DFT results

Formula & Symmetry & System & Method & Remark & Result & lab value \\
\hline
Ba2PdSn2 & C2/m & - & r2SCAN & metallic, and in good metals electrons carry most of the heat & bulk over shear modulus 2.67; longitudinal sound speed 2.97 km/s; transverse sound speed 1.49 km/s; mean sound speed 1.67 km/s; Debye temperature 155 K; minimum lattice thermal conductivity 0.32 W/(m K) & - \\
Ba2CPNBr2 & Cm & - & PET-MAD-S 1.6 (machine-learned potential) & doubtful: it relaxed to a cell whose proportions differ from the given one's by over 8% & shear modulus (Hill average) 5.87 GPa; Young's modulus (Hill average) 16.37 GPa; highest zone-centre vibration of the computed cell 1892 cm⁻¹; energy of mixing from Ba2CN2Br2 and Ba2CP2Br2 in the C2/m structure 3.302 meV/atom; Poisson's ratio (Hill average) 0.394; longitudinal speed of sound in a polycrystal 2.985 km/s & - \\
CaScGe2 & Amm2 & - & r2SCAN & - & interband ε2 (0.5 eV) 21; interband ε2 (0.75 eV) 23; interband ε2 (1 eV) 17; interband ε2 (1.25 eV) 13; interband ε2 (1.5 eV) 9.9; interband ε2 (2 eV) 11 & - \\
YFe2SiP & I4mm & - & HSE06 & - & calculated band gap 0.00 eV & - \\
sulfur(IV) oxide & P2_1 & P = 1.5 GPa & r2SCAN+D3(BJ) & without LO-TO splitting & top optical phonon 1314 cm⁻¹ & SO2 (Aea2) at ambient pressure: highest zone-centre phonon 1322 cm⁻¹ (infrared absorption) \\
Mg4Ag3In & P4/mmm & - & r2SCAN & - & interband ε2 (0.5 eV) 54; interband ε2 (0.75 eV) 46; interband ε2 (1 eV) 27; interband ε2 (1.25 eV) 39; interband ε2 (1.5 eV) 41; interband ε2 (2 eV) 18 & - \\
Y3Pt4Ga2 & C2/m & - & r2SCAN & - & volume 19.9 Å³ per atom & - \\
Hf2IrAu3 & P4mm & - & r2SCAN & - & resistivity times mean free path along worst axis 39.0 ×10⁻¹⁶ Ω m² & - \\
Ba6Sc2W3O18 & R-3m & - & r2SCAN shifted to the HSE06 gap & - & refractive index at long wavelengths 2.12; electronic permittivity 4.50; refractive index at 589 nm 2.18; birefringence at long wavelengths 0.050; birefringence at 589 nm 0.054; Abbe number 27 & - \\
Y2GaP & Cmcm & - & r2SCAN & - & energy of formation -1.31 eV per atom & - \\
Cs2SrCaSb2 & P-4m2 & - & HSE06 & - & calculated band gap 2.18 eV & - \\
ordered Zr1.5Ti0.5Bi & Immm & - & r2SCAN & - & states at the Fermi level 0.40 per eV per atom & - \\